Ba2CN2Cl2 in C2/m; PBEsol; θD from elastic constants 211.2 K
BeSe₂Te₂Zn₃ in Pmm2; PBEsol; θD from elastic constants 269.1 K
BaAu2 in Imma, on the lattice of BaHg2; r²SCAN; θD from elastic constants 124.8 K
InScZr in I4mm; HSE06; θD from elastic constants 312.6 K
GaIO₆Pb in P312; PBEsol; θD from elastic constants 359.7 K
Cs₂Ni₃Se₄ in Fmmm; PBEsol; θD from elastic constants 152.0 K
K2PbSeTe in P21/m; PBEsol; θD from elastic constants 117.5 K
Ag₂Br₂Cl₄InLi in P1; PBEsol; θD from elastic constants 144.1 K
RhV₂ in C2/m; PBEsol; θD from elastic constants 436.2 K
alpha-Sc; r²SCAN; θD from elastic constants 346.5 K; vs measured: Debye temperature 346.1 K (calorimetric, low-temperature heat capacity)
Mg₂PbTi in P4/mmm; SG4; θD from elastic constants 321.6 K
Ca₂N₂Se in C2/c; PET-MAD-S 1.6 (machine-learned potential); θD from elastic constants 366.4 K
Zr2NiGeSi in C2/m; r²SCAN; θD from elastic constants 423.3 K
PbSSeSr in R3m; r²SCAN; θD from elastic constants 243.1 K
MgN₂Sn in Cm; PBEsol; θD from elastic constants 468.1 K
MoO₁₀Si₂W in P1̄; SevenNet-0 (machine-learned potential); θD from elastic constants 429.4 K
CaCu₂Sn in P4/mmm; PBEsol; θD from elastic constants 282.9 K
LuNbO₄ in P2/c; r²SCAN; θD from elastic constants 444.6 K
BaBiLi in P6̄m2; rev-vdW-DF2; θD from elastic constants 185.8 K
AuInPt₂ in P4/mmm; r²SCAN; θD from elastic constants 248.3 K
AgBeCuSnTe₄ in I4̄; MACE-MPA-0 (machine-learned potential); θD from elastic constants 188.9 K
In₂Ni in Fm3̄m; PBEsol; θD from elastic constants 270.9 K
AuLaS₂ in Pnnm; PBEsol; θD from elastic constants 190.5 K
Mo₅Ti in Cmmm, in the HfMo₅ lattice; PBEsol; θD from elastic constants 428.5 K